Computed values

DFT-r2SCAN run on orthorhombic Cs₂Al₂Si₃O₁₀ (Fdd2) (remark: signs depend on the cell's orientation) finished: NLO coefficient d31 = 0.17 pm/V, NLO coefficient d32 = -0.14 pm/V, NLO coefficient d33 = -0.08 pm/V
DFT-PBEsol run on tetragonal Mn₂Zr₂CSn₂ (I4/mmm) finished: magnetic moment = 0.82 Bohr magnetons per atom
r2SCAN+rVV10 run on rhombohedral Zr₃VS₈ (R3̄m) finished: V atomic magnetic moment μ(V) = 1.01 Bohr magnetons
DFT-r2SCAN run on tetragonal YVMnSi₂ (I4̄m2) finished: per-atom electron population of the occupied Si(3p) states = 3.2, centroid of the occupied Si 3p PDOS (EF = 0) = -3.23 eV
SevenNet-l3i5+D3(BJ) (machine-learned potential) run on tetragonal YScIn₂N₄ (P4mm), -2% biaxial strain in the (001) plane finished: lowest zone-center optical phonon frequency (negative if imaginary) = 103.9 1/cm
r2SCAN+rVV10 run on monoclinic GaAl₂Te₃ (C2/m) finished: magnetic moment = 0.00 Bohr magnetons per atom
DFT-r2SCAN run on hexagonal HfCuAl (P6̄m2) finished: Al quadrupolar coupling magnitude = 8.69 MHz, max. NQR freq. (Al) = 2.61 MHz
LAK run on monoclinic Sr₂Pb₂Ge₂Sb₃As (Cm) (remark: doubtful: it includes the strain energy of another functional's geometry) finished: formation energy = -0.35 eV/atom
r2SCAN shifted to the HSE06 gap run on alpha-LiNH₂ finished: direct absorption onset at α = 1 μm⁻¹ = 5.09 eV, computed excess of the optical onset over the energy gap = 0.22 eV, direct absorption onset at α = 10 μm⁻¹ = 6.22 eV, α at 589 nm (direct transitions only) = 0.00 per μm, ideal solar cell efficiency for a 0.5 μm thick absorber with direct absorption only = 0.0 %
PET-MAD-S 1.6+D3(BJ) (machine-learned potential) run on triclinic Al₆AsP₃Sb₂ (P1) finished: lowest zone-center optical phonon frequency (negative if imaginary) = 67.08 1/cm
DFT-r2SCAN run on cubic Fe₇Ge (Fm3̄m) finished: mean atomic volume = 12.2 Å3/atom
r2SCAN+rVV10 run on tetragonal Ca₂SnBi (P4/mmm) finished: average Bader volume of Ca = 15.4 Å^3, average Bader volume of Sn = 41.5 Å^3, average Bader volume of Bi = 43.3 Å^3
DFT-r2SCAN run on tetragonal Zr₂MoNi (P4/mmm) finished: Mo quadrupolar coupling magnitude = 3.46 MHz, max. NQR freq. (Mo) = 1.04 MHz, principal component of the electric field gradient at the nickel site = -3.20 ×10²¹ V/m², EFG asymmetry parameter η at the Ni site = 0.00, Ni quadrupolar coupling magnitude = 12.5 MHz, max. NQR freq. (Ni) = 6.26 MHz
G0W0 with the Bethe-Salpeter equation (from r2SCAN) run on ZnWO4 (P2/c) finished: computed optical gap E_opt from G_0W_0 plus the Bethe-Salpeter equation = 4.13 eV, lowest zero-momentum exciton energy EX (G0W0/BSE) = 4.13 eV, computed binding energy of the exciton associated with the optical gap = 0.46 eV
r2SCAN+rVV10 run on Mo2Se3S (P-6m2), neutral Se vacancy, site 2g at 0 0 0.31, Se-rich finished: E_form = 2.89 eV
r2SCAN+rVV10 with HSE06 band edges run on P-3m1 La2O3(0001) on P4/nmm PbClF(001) finished: valence band offset Ev(film) − Ev(substrate) = 0.70 eV
revTPSS run on monoclinic PdGeS₂Se (C2/m), -0.75% biaxial strain in the (010) plane finished: electron effective mass m* = 0.38 m_0
DFT-r2SCAN run on δ′-NbN (P6₃/mmc) finished: elastic stiffness constant C13 = 163.1 GPa, elastic stiffness constant C33 = 669.7 GPa, elastic stiffness constant C44 = 210.7 GPa, ν (Hill average) = 0.236, longitudinal sound speed in the polycrystalline material = 8.627 km s⁻¹, transverse sound velocity vt of the polycrystalline aggregate = 5.072 km s⁻¹; vs experiment: NbN (hexagonal epsilon-NbN, P63/mmc): Poisson's ratio 0.272 (ceramic, 300 K, ultrasonic interferometry), longitudinal speed of sound 8.77 km/s (ceramic, 300 K, ultrasonic interferometry), transverse speed of sound 4.91 km/s (ceramic, 300 K, ultrasonic interferometry)
r2SCAN+rVV10 run on molybdenum(110) deposited on Pd₂Ge(101̄0) finished: ideal work of separation = 3.96 J m-2, minimum interfacial distance = 2.59 angstrom, contact potential Vc = 0.0113 eV
DFT-r2SCAN run on triclinic Ni₈Pt₆Al (P1̄) finished: orbital-resolved DOS at EF for Ni 3d (eV⁻¹ per Ni atom) = 1.18, orbital-resolved DOS at EF for Pt 5d (eV⁻¹ per Pt atom) = 0.59, orbital-resolved DOS at EF for Al 3p (eV⁻¹ per Al atom) = 0.19
DFT-r2SCAN run on YbMgNiH4 (P213) finished: per-atom electron population of the occupied Yb(5d) states = 1.8, occupied Yb 5d band centre relative to the VBM = -4.81 eV, per-atom electron population of the occupied Yb(4f) states = 13.9, occupied Yb 4f band centre relative to the VBM = -0.09 eV, per-atom electron population of the occupied Ni(3d) states = 9.1, occupied Ni 3d band centre relative to the VBM = -2.70 eV
DFT-HSE06 run on NH4AgMoS4 (I-4) finished: computed direct gap Eg^dir = 2.34 eV, bandgap calculated with spin–orbit coupling (SOC) = 2.01 eV
DFT-r2SCAN run on germanium(111) contacted by Ca₅Si₃ finished: interfacial energy = 0.0234 J m-2
DFT-r2SCAN run on tetragonal MnNi₉In₂ (P4/mmm) finished: unscreened plasma frequency = 4.62 eV, root-mean-square Fermi velocity = 3.95 ×10⁵ m/s, figure of merit ρ0λ = 10.8 ×10⁻¹⁶ Ω m², lowest Drude plasma frequency = 4.33 eV, plasma frequency along the direction where it is highest = 4.76 eV, product of resistivity and electron mean free path along the most favourable axis = 9.97 ×10⁻¹⁶ Ω m²
r2SCAN+U run on triclinic Na₅LiCo₂(CO₃)₂(PO₄)₂ (P1) finished: density-of-states mass of conduction electrons = 24 m_0, conduction-band effective DOS at room temperature = 2.9e+21 cm⁻³, CB1–CB2 separation within the CBM spin channel = 0.20 eV, valence band DOS mass = 18 m_0, effective density of states for holes at room temperature = 1.9e+21 cm⁻³, energy separation to the next valence band of the same spin = 0.12 eV
r2SCAN+rVV10 run on monoclinic ordered LaI₀.₅Cl₂.₅ (Pm) finished: principal component of the electric field gradient at the iodine site = 6.93 ×10²¹ V/m², EFG asymmetry parameter η at the I site = 0.46, I quadrupolar coupling magnitude = 115 MHz, max. NQR freq. (I) = 33.3 MHz
DFT-r2SCAN run on 4H-SiC(0001) contacted by TiZn₃ finished: interfacial energy = 1.39 J m-2
DFT-r2SCAN run on rhombohedral Pd₁₂Pt₆Sn (R3̄) finished: per-atom electron population of the occupied Pd(4d) states = 9.3, centroid of the occupied Pd 4d PDOS (EF = 0) = -2.71 eV, per-atom electron population of the occupied Pt(5d) states = 8.9, centroid of the occupied Pt 5d PDOS (EF = 0) = -3.02 eV, per-atom electron population of the occupied Sn(5s) states = 1.3, centroid of the occupied Sn 5s PDOS (EF = 0) = -8.38 eV
BEEF-vdW run on tetragonal CrRh₄RuAl₂ (P4/mmm) finished: formation energy = -0.45 eV/atom
HSE06+D3 run on orthorhombic CClN (Pmmn), at 1.5 GPa finished: electron effective mass m* = 0.80 m_0
DFT-r2SCAN run on Y4STe5 (C2/m) finished: mean atomic volume = 33.2 Å3/atom
DFT-r2SCAN run on Ir2Zn11 (I-43m) finished: K0 = 123 GPa